First-principles data

* beta-strontium cyanamide: DFT-PBEsol calculated band gap E_g 3.16 eV
* lutetium manganite (LuMnO₃) (space group Pnma, No. 62): DFT-HSE06 calculated band gap E_g 1.94 eV; vs expt.: LuMnO3 (P63cm): band gap 1.1 eV (single crystal, onset of optical conductivity)
* Pd2Au3AgIn3 (space group P-62m), at 2.5 GPa: MVS calculated band gap E_g 0.00 eV
* Ti2GaC (space group R3m), (11-20) surface, 4.6 Å film: DFT-HSE06 calculated band gap E_g 0.00 eV
* Mg₂ZrPbO₆ (space group R3, No. 146), (0001)-plane biaxial strain: +3%: DFT-HSE06 calculated band gap E_g 3.67 eV
* wurtzite cadmium selenide (space group P6₃mc, No. 186), (112̄0)-plane biaxial strain: -0.8%: B3PW91 calculated band gap E_g 1.66 eV; vs expt.: unstrained CdSe (hexagonal, P63mc): band gap 1.7 eV
* Ca2Ag (space group I4/mcm): DFT-HSE06 calculated band gap E_g 0.00 eV
* RbBeInF₄ (space group P2₁/m, No. 11): DFT-r2SCAN calculated band gap E_g 2.82 eV
* CuGeNO (space group Pmmn): r2SCANh+SOC calculated band gap E_g 1.08 eV
* marcasite-type iron diselenide (space group Pnnm, No. 58), (010)-plane biaxial strain: +2%: r2SCANh calculated band gap E_g 1.51 eV; vs expt.: unstrained FeSe2 (Pnnm): band gap 0.9 eV
* Ca₂SbN₃ (space group C2/m, No. 12): DFT-HSE06 calculated band gap E_g 2.32 eV
* KMn(CO3)(PO4) (space group P21): DFT-HSE06 calculated band gap E_g 3.48 eV
* FeRu₅Ga₄ (space group P4/mmm, No. 123): DFT-r2SCAN calculated band gap E_g 0.00 eV
* Sr₂LaNbO₆ (space group C2/m, No. 12): DD-r2SCANH calculated band gap E_g 5.43 eV
* Y5Zn (space group C2/m): DFT-r2SCAN calculated band gap E_g 0.00 eV
* Sr3Co2CmO8 (space group Cm): DFT-HSE06 calculated band gap E_g 0.00 eV
* BeZnSeTe (space group P3m1), at 1 GPa: DFT-PBEsol calculated band gap E_g 1.36 eV
* MgZrIrIn (space group F4̄3m, No. 216): MS2 calculated band gap E_g 0.77 eV
* Cd2HfSnO6 (space group R3), -1.5% biaxial strain in the (0001) plane: LC-ωPBE calculated band gap E_g 9.21 eV
* ZrTe₆Cl₆ (space group Pbcm, No. 57): DFT-HSE06 calculated band gap E_g 1.84 eV
* Ag3PuCl6 (space group R-3): DFT-HSE06 calculated band gap E_g 3.36 eV
* beta-gallium: DFT-r2SCAN calculated band gap E_g 0.00 eV; vs expt.: band gap 0 eV (β, a metal, no gap)
* La3TaO7 (space group C2221): DD-PBE0 calculated band gap E_g 5.68 eV; vs expt.: La3TaO7 (orthorhombic weberite, Cmcm): band gap 4.6 eV
* BaLa2In2O7 (space group P42/mnm): DFT-HSE06 calculated band gap E_g 4.09 eV
* GdHAt2 (space group P63/mmc), on the lattice of LuHAt2: rVV10 calculated band gap E_g 1.19 eV
* MoRh₆Pd (space group P4/mmm, No. 123): DFT-HSE06 calculated band gap E_g 0.00 eV
* LaIrPN (space group P4/nmm, No. 129): DFT-HSE06 calculated band gap E_g 0.00 eV
* rock-salt calcium telluride, using the r2SCAN-rVV10 relaxed structure: G0W0@HSE06 calculated band gap E_g 3.21 eV; vs expt.: optical gap 4.1 eV
* thallium chloride (TlCl) (space group Pm3̄m, No. 221): an optimally tuned hybrid with spin-orbit coupling calculated band gap E_g 2.87 eV; vs expt.: band gap 3.25 eV (CsCl structure, 4.2 K, indirect, X6+ to R6-)
* ordered SiSe₀.₀₆₂₅S₁.₉₃₇₅ (space group C2, No. 5): B3LYP calculated band gap E_g 4.63 eV
* NaCa3SbO6 (space group R-3c): DFT-HSE06 calculated band gap E_g 5.14 eV
* dysprosium (Dy) (space group R3̄m, No. 166): DFT-r2SCAN (remark: 4f levels left out) calculated band gap E_g 0.00 eV; vs expt.: Dy (P63/mmc): band gap 0 eV (a metal, no gap)